According to r²SCAN, quasi-harmonic to first order, at constant pressure, with the electrons' part, if any, tetragonal InCu2BSe4 (space group I-42m, No. 121) has a heat capacity at constant pressure at 300 K by r2SCAN of 184.0 J/(mol K).

According to r2SCAN meta-GGA, TiRhZn2 (space group F-43m) has an energy above hull of 94 meV/atom, a cohesive energy of 3.72 eV/atom, a states at Fermi level of 0.73 per eV per atom, an unenhanced Sommerfeld coefficient of 6.88 mJ/(mol K²) and a density of 8.26 g/cm³.

At the r2SCAN meta-GGA level, hexagonal Al3Ni2Lu (space group P6/mmm, No. 191) shows an energy above hull of 2 meV/atom, a cohesive energy of 4.75 eV/atom, a states at Fermi level of 0.37 per eV per atom, an unenhanced Sommerfeld coefficient of 5.22 mJ/(mol K²) and a density of 6.78 g/cm³.

At the PBEsol+DMFT level, FeNiAl2 (space group P4/mmm) shows an electronic heat capacity coefficient γ of 6.008 mJ/(mol K²).

According to PBEsol+DMFT, tetragonal CoRhCaP2 (space group I-4m2, No. 119) ([110]–[001] shear strain: +1.5%) has an electronic heat capacity coefficient γ of 11.365 mJ/(mol K²).

At the r²SCAN+rVV10, harmonic, at constant volume level, rhombohedral Ge3TaSb23Se43 (space group R3, No. 146) shows a harmonic heat capacity at 298 K by r2SCAN of 1687 J/(mol K).

According to r2SCAN meta-GGA, cubic CeNa3Cs4F12 (space group Im-3m, No. 229) has an energy above hull of 61 meV/atom, a cohesive energy of 4.08 eV/atom, a states at Fermi level of 0.60 per eV per atom, an unenhanced Sommerfeld coefficient of 28.4 mJ/(mol K²) and a density of 4.31 g/cm³.

According to r²SCAN, harmonic, hexagonal TaLuN2 (space group P63/mmc, No. 194) has a ratio of the lowest phonon gap's upper edge to its lower by r2SCAN (1 if there is no gap) of 2.19, a zero-point energy by r2SCAN of 66.7 meV per atom and a vibrational entropy at 298 K by r2SCAN of 79.6 J/(mol K).

At the PBEsol+DMFT level, orthorhombic WV (space group Cmmm, No. 65) shows an electronic heat capacity coefficient γ of 5.328 mJ/(mol K²).

At the PBEsol+DMFT level, hexagonal NiTa6As2 (space group P-62m, No. 189) shows an electronic heat capacity coefficient γ of 17.082 mJ/(mol K²).

According to PET-OMAD-S (machine-learned potential), WC-type VN (space group P-6m2) has a mean linear thermal expansion coefficient at 300 K of 5.531 10⁻⁶/K, a mean Grüneisen parameter at 300 K of 1.526, a heat capacity at constant pressure at 300 K of 33.68 J/(mol K) and an entropy at 298.15 K of 21.74 J/(mol K). When VN (Fm-3m) is measured, the heat capacity is 37.98 J/(mol K) (powder, 298.16 K) and the standard entropy is 37.3 J/(mol K) (298 K). When VN (fcc, Fm-3m) is measured, the linear thermal expansion coefficient is 8.1 10⁻⁶/K.

At the PBEsol+DMFT level, the (100) surface of Ti2Ag (space group I4/mmm) (4.4 Å film) shows an electronic heat capacity coefficient γ of 18.666 mJ/(mol K²).

At the r²SCAN, harmonic, at constant volume level, orthorhombic CoZr4N2 (space group Cmcm, No. 63) shows a harmonic heat capacity at 298 K by r2SCAN of 150.5 J/(mol K).

At the r2SCAN meta-GGA level, cubic GaV3N (space group Pm-3m, No. 221) shows an energy above hull of 72 meV/atom, a cohesive energy of 5.03 eV/atom, a states at Fermi level of 0.71 per eV per atom, an unenhanced Sommerfeld coefficient of 8.30 mJ/(mol K²) and a density of 6.35 g/cm³.

At the r²SCAN+DMFT at 600 K with a fixed double counting level, tetragonal Ni2TlS2 (space group I4/mmm, No. 139) (double counting: fixed, bands: r2scan, kelvin: 600) shows a magnetic ions' share of the states at the poorer edge of the gap by DMFT, taken as 0 if there is no gap or a wide band sets it of 0.00 % and an electronic heat capacity coefficient by DMFT of 12.75 mJ/(mol K²). Experimentally, Ni2TlS2 (I4/mmm) has a Sommerfeld coefficient of 30.55 mJ/(mol K²) (below 6 K, from the heat capacity, on a single crystal).

According to r2SCAN meta-GGA, monoclinic ZnPt3Ti2 (space group C2/m, No. 12) has an energy above hull of 26 meV/atom, a cohesive energy of 5.56 eV/atom, a states at Fermi level of 0.39 per eV per atom, an unenhanced Sommerfeld coefficient of 5.58 mJ/(mol K²), a density of 13.84 g/cm³ and a formation energy with spin-orbit coupling of -0.898 eV/atom.

According to PBEsol+DMFT, CoB (space group Pnma) (+1.6% biaxial strain in the (001) plane, other dimensions held) has an electronic heat capacity coefficient γ of 0.894 mJ/(mol K²). When unstrained CoB (Pnma) is measured, the Sommerfeld coefficient is 0.66 mJ/(mol K²).

At the r2SCAN meta-GGA level, orthorhombic AlMgSr3 (space group Cmcm, No. 63) shows an energy above hull of 60 meV/atom, a cohesive energy of 2.22 eV/atom, a states at Fermi level of 0.69 per eV per atom, an unenhanced Sommerfeld coefficient of 8.10 mJ/(mol K²) and a density of 2.77 g/cm³.

According to r2SCAN meta-GGA, hexagonal PdRhAs (space group P-62m, No. 189) has an energy above hull of 9 meV/atom, a cohesive energy of 4.62 eV/atom, a states at Fermi level of 0.24 per eV per atom, an unenhanced Sommerfeld coefficient of 1.71 mJ/(mol K²) and a density of 10.59 g/cm³.

At the r²SCAN+rVV10 level, orthorhombic HfCuBa2Se5 (space group Cmc21, No. 36) shows an energy above hull of 60 meV/atom, a cohesive energy of 4.80 eV/atom, a states at Fermi level of 0.42 per eV per atom, an unenhanced Sommerfeld coefficient of 8.82 mJ/(mol K²), a density of 6.24 g/cm³ and a formation energy with spin-orbit coupling of -1.605 eV/atom.

At the r2SCAN meta-GGA level, Pt2Al3 shows a volume change on forming from the elements of 1.74 %, a heat of formation of -525 kJ/mol and an energy above competing phases of -28.5 kJ/mol.

According to r2SCAN meta-GGA, rhombohedral Cu3IrZr4 (space group R-3m, No. 166) has an energy above hull of 45 meV/atom, a cohesive energy of 5.55 eV/atom, a states at Fermi level of 0.83 per eV per atom, an unenhanced Sommerfeld coefficient of 15.68 mJ/(mol K²), a density of 8.89 g/cm³ and a formation energy with spin-orbit coupling of -0.360 eV/atom.

At the PBEsol+DMFT level, the hcp Co(0001) surface (space group P63/mmc, No. 194) (9.9 Å thick) shows an electronic heat capacity coefficient γ of 12.04 mJ/(mol K²).

At the r2SCAN meta-GGA level, Sc4MgRh (space group F-43m) shows an energy above hull of 19 meV/atom, a cohesive energy of 4.25 eV/atom, a states at Fermi level of 1.03 per eV per atom, an unenhanced Sommerfeld coefficient of 14.58 mJ/(mol K²) and a density of 3.83 g/cm³.

At the PBEsol+DMFT level, tetragonal RuBaPF (space group P4/nmm, No. 129) (+2% axial strain in the [100] direction) shows an electronic heat capacity coefficient γ of 3.708 mJ/(mol K²).

At the r2SCAN meta-GGA level, orthorhombic SnIn5Mg6 (space group Cmmm, No. 65) shows an energy above hull of 31 meV/atom, a cohesive energy of 2.26 eV/atom, a states at Fermi level of 0.33 per eV per atom, an unenhanced Sommerfeld coefficient of 9.2 mJ/(mol K²), a density of 5.09 g/cm³ and a formation energy with spin-orbit coupling of -0.131 eV/atom.

At the PBEsol+DMFT level, orthorhombic MnB4 (space group Immm, No. 71) shows an electronic heat capacity coefficient γ of 10.735 mJ/(mol K²).

According to PBEsol+DMFT, hexagonal PdTiGe (space group P-62m, No. 189) has an electronic heat capacity coefficient γ of 2.697 mJ/(mol K²).

According to r2SCAN meta-GGA, Hf3Ru3SiP2 (space group P-62m) has an energy above hull of 0.0 meV/atom, a cohesive energy of 6.63 eV/atom, a states at Fermi level of 0.45 per eV per atom, an unenhanced Sommerfeld coefficient of 9.45 mJ/(mol K²), a density of 11.37 g/cm³ and a formation energy with spin-orbit coupling of -1.142 eV/atom.

At the harmonic phonons (r²SCAN+U, with PBEsol+U's Born charges) level, LiNiPO4 (space group Imma) shows a ratio of the lowest phonon gap's upper edge to its lower (1 if there is no gap) by r2SCAN+U of 1.34, a zero-point energy by r2SCAN+U of 89.0 meV per atom, a vibrational entropy at 298 K by r2SCAN+U of 95.2 J/(mol K) and a harmonic heat capacity at 298 K by r2SCAN+U of 115.5 J/(mol K).

According to r2SCAN meta-GGA, La3CuGa3Ge2 (space group P-62m) has an energy above hull of 136 meV/atom, a cohesive energy of 4.23 eV/atom, a states at Fermi level of 0.47 per eV per atom, an unenhanced Sommerfeld coefficient of 10.08 mJ/(mol K²) and a density of 6.82 g/cm³.

At the PET-OMAD-S (machine-learned potential) level, orthorhombic ordered Ga0.5Al0.5P (space group Pmm2, No. 25) shows a lowest optical phonon at the zone centre (negative if imaginary) of 73.90 cm⁻¹, a mean linear thermal expansion coefficient at 300 K of 3.465 10⁻⁶/K, a mean Grüneisen parameter at 300 K of 0.480, a heat capacity at constant pressure at 300 K of 42.74 J/(mol K) and an entropy at 298.15 K of 49.40 J/(mol K).